First-principles data

r2SCAN meta-GGA predicts that Ca2MnAl3 (space group P4332) has a modulus of rigidity (G) of 43 GPa and a Young's modulus of 103 GPa.
r2SCAN+U gives orthorhombic manganese selenate (space group Pnma, No. 62) a per-atom electron population of the occupied Mn(3d) states of 5.1, a DOS-weighted average of E − E_VBM over occupied Mn 3d states of -2.21 eV, a per-atom electron population of the occupied Se(4p) states of 1.4, a DOS-weighted average of E − E_VBM over occupied Se 4p states of -6.76 eV, a per-atom electron population of the occupied O(2p) states of 5.0 and a DOS-weighted average of E − E_VBM over occupied O 2p states of -3.71 eV.
PET-OMat-S (machine-learned potential) predicts that tetragonal titanium germanide Ti2Ge (space group I4/mcm, No. 140) has an average volume per atom of 16.4 Å^3/atom.
HSE06 hybrid DFT gives cubic uranium trialuminide (space group Pm-3m, No. 221) (remark: not the ground state) an average volume per atom of 19.9 Å^3/atom. In the lab, it shows a volume of 19.23 Å³/atom (diffraction).